tetragonal Cu3Au5 [P4/mmm] was studied in MACE-MPA-0 (machine-learned potential), where its formation enthalpy equals -0.04 eV/atom.
L10 CuAu was studied in PET-OMAD-S (machine-learned potential), where its formation enthalpy equals -0.06 eV/atom. Measurements on it find a formation enthalpy of -18 kJ/mol (at 320 K, by liquid tin solution calorimetry).
triclinic K6B2As3P [P1] was studied in BEEF-vdW, where its formation enthalpy equals -0.40 eV/atom.
Within HSE06 hybrid DFT, hexagonal ordered Mo0.75W0.25N [P-6m2] is found to have a formation enthalpy of -0.21 eV/atom.